DFT results

InScN2 (P-4m2, tetragonal), +2.4% [001] uniaxial strain by PET-MAD-S 1.6 (machine-learned potential) -> average volume per atom 15.2 Å³/atom
zinc blende GaAs (F-43m, cubic), under 2 GPa by r2SCAN+rVV10 -> average volume per atom 22.0 Å³/atom; vs lab value: GaAs (F-43m) at ambient pressure: volume = 22.59 Å³/atom (diffraction)
FeBa2O4 (P21/c, monoclinic) by r²SCAN -> average volume per atom 16.9 Å³/atom
B2 CuPd by r²SCAN -> average volume per atom 13.2 Å³/atom; vs lab value: volume = 13.34 Å³/atom (diffraction)
SbOBr (P21, monoclinic) by r2SCAN+rVV10 -> average volume per atom 21.6 Å³/atom
NaCrF3 perovskite (P-1) by r²SCAN -> average volume per atom 12.7 Å³/atom
TaHfB4 (Pmmm, orthorhombic) by PET-OMAD-S (machine-learned potential) -> average volume per atom 9.3 Å³/atom
ZrO(SO4) (I-4m2) by r²SCAN -> average volume per atom 12.8 Å³/atom
ZnLiF3 (Pm-3m, cubic) by PET-OMAD-S (machine-learned potential) -> average volume per atom 12.5 Å³/atom
Ni3Mn2La (P6/mmm, hexagonal) by r²SCAN -> average volume per atom 15.8 Å³/atom
NaCuS (Cmcm) by r2SCAN+rVV10 -> average volume per atom 18.9 Å³/atom
GaAl2N3 (Immm, orthorhombic) by r²SCAN -> average volume per atom 8.6 Å³/atom
NiTiGe2 (Pmn21, orthorhombic) by PBEsol -> average volume per atom 14.3 Å³/atom
PtMgF6 (R-3, rhombohedral) by r²SCAN -> average volume per atom 12.2 Å³/atom
SnGe2Se2Te (P-3m1, trigonal) by PBEsol -> average volume per atom 24.5 Å³/atom
Ni2TiScC4 (P4mm, tetragonal) by r²SCAN -> average volume per atom 9.7 Å³/atom
AlMn3 (I4/mmm, tetragonal) by r²SCAN -> average volume per atom 13.4 Å³/atom
InNaSe2 (R-3m, rhombohedral), biaxial ε∥ = +1.2%, (0001) plane by PBEsol -> average volume per atom 24.1 Å³/atom; vs lab value: unstrained InNaSe2 (R-3m): volume = 23.79 Å³/atom (diffraction)
B2 CoAl (Pm-3m), -1.5% biaxial strain in the (001) plane by PET-OMAD-S (machine-learned potential) -> average volume per atom 11.1 Å³/atom
In8Rb3 (I4/mmm, tetragonal) by r2SCAN+rVV10 -> average volume per atom 33.0 Å³/atom
1T-SnS2, biaxial ε∥ = -2%, (0001) plane by PBE+rVV10L -> average volume per atom 23.1 Å³/atom
NbLaBa2O6 (C2/m, monoclinic) by HSE06 -> average volume per atom 16.1 Å³/atom; vs lab value: volume = 15.61 Å³/atom (300 K, diffraction)
Al2InScN4 (R3m, rhombohedral) by PBEsol -> average volume per atom 10.1 Å³/atom
Li2SiF6 (P31c) by HSE06 -> average volume per atom 10.4 Å³/atom